Calculated properties

TiSiN2O (Cc), (010) facet, 8.7 Å film by DFT-PBEsol → surface energy 1.6 J/m2
half-Heusler ZrNiSn (F-43m) by DFT (LDA) → computed band gap 0.5 eV [expt.: band gap 0.5 eV (half-Heusler, single crystal, angle-resolved photoemission spectroscopy)]
KCu3O4 (P4/mmm) by r2SCAN+rVV10 → lead of parallel spins over the best other order -98 meV per magnetic atom
Ba8Mn13Ge3O40 (P-1) by r2SCAN+U → density 5.42 g/cm³
rhombohedral antimony, at 1 GPa by DFT-PBEsol → volume 29 Å³/atom [expt.: Sb (R-3m) at ambient pressure: volume 30.21 Å³/atom (299 K, diffraction)]
RbHgBr3 (Pnma) by r2SCAN+rVV10 → hole mass in the heaviest direction 3.04 mₑ, holes' distance to the next band at their edge 0.01 eV, electrons' least distance to the next band, among the states near their edge 0.97 eV, holes' least distance to the next band, among the states near their edge 0.00 eV, distance from the electrons' edge to the other spin's 0.00 eV, distance from the holes' edge to the other spin's 0.00 eV
scheelite-type CaMoO4 (I41/a) by r2SCAN+rVV10 → hole self-trapping energy 0.40 eV, depth of the self-trapped hole's level 1.29 eV
Rb4HgP2 (R-3m) by r2SCAN+rVV10 → volume 39 Å³/atom
B11 ZrAg, +3.6% uniaxial strain along [110] by DFT (LDA) → volume 19 Å³/atom [expt.: unstrained ZrAg (P4/nmm): volume 19.85 Å³/atom (diffraction)]
In(SH)S (Pmn21) by DFT (r2SCAN) → formation energy -0.5 eV/atom
L12 ZrIr3 (Pm-3m) by revPBE → volume 16 Å³/atom [expt.: volume 15.33 Å³/atom (diffraction)]
Ga2Al2PAs3 (P-4m2), +1% biaxial strain in the (001) plane by HSE06@PBE → computed band gap 1.8 eV
gallium phosphide, at 2 GPa by DFT-PBE (remark: doubtful) → electron effective mass 0.20 m_e [expt.: GaP (F-43m): electron mass 0.25 m_e (n-type, cyclotron mass, B along [100], pulsed-field cyclotron resonance)]
silver tetrabromomercurate (P-42m) by DFT (r2SCAN) → magnetic moment 0.0 μB/atom
La5MgPdCu (Amm2) by DFT (r2SCAN) → largest atomic moment 0.07 μB, magnetisation 0.03 T, size of the spin polarisation at Fermi level 4 %, lead of parallel spins over the best other order 2 meV per magnetic atom
AlBN2 (R3m) by PET-MAD-S 1.6 (machine-learned potential) → mean lattice thermal conductivity at 300 K 34.07 W/(m K), lattice thermal conductivity across the c axis at 300 K 28.33 W/(m K), lattice thermal conductivity along the c axis at 300 K 45.55 W/(m K), mean lattice thermal conductivity at 300 K with a single isotope of each element 34.47 W/(m K)
NiPtRh2O6 (Cmmm) by the learned potential PET-OMATPES, at its own relaxed structure and not DFT's → volume in a learned potential, at its own relaxed structure 10.92 Å³ per atom, formation energy in a learned potential, at its own relaxed structures -0.839 eV per atom, energy above rivals in a learned potential, at its own relaxed structures 81 meV per atom
Ti2RuAl (P4/mmm) by PET-OMAD-S (machine-learned potential) (remark: without LO-TO splitting) → highest zone-center phonon 328 cm-1
BaAl4O7 (C2/c), gap: G0W0 by the Bethe-Salpeter equation (on r2SCAN's bands) → binding energy of the lowest singlet exciton by the Bethe-Salpeter equation 0.690 eV, height of the first bright exciton above the lowest singlet 0.000 meV, separation of the lowest singlet from the first that isn't dark 0.000 meV, total oscillator strength of the first bright exciton 0.17 per nm³, best-polarised oscillator strength of the first bright exciton 0.5 per nm³, height of the lowest singlet exciton above the lowest triplet 57.1 meV
K2TeSe4 (C2/m) by r2SCAN, of the electrons alone, at long wavelengths → birefringence 0.542, refractive index 2.804
barium gallate (I-4) by DFT (r2SCAN) → magnetic moment 0.0 μB/atom
Pd3PbBi (P-6m2) by r2SCAN+rVV10, for the best-conducting or the mean polarisation → energy of the lowest plasmon for the best-conducting or the mean polarisation 11.07 eV
Sr2GaSi3 (P3m1) by DFT-PBEsol → density 4.04 g/cm³, states at Fermi level 0.36 per eV per atom
double perovskite Sr2CaTeO6 by a hybrid's calculation of manganese's light (HSE06 ΔSCF on r2SCAN+U's structure, scaled to measurement) → energy of Mn²⁺'s emission 2.25 eV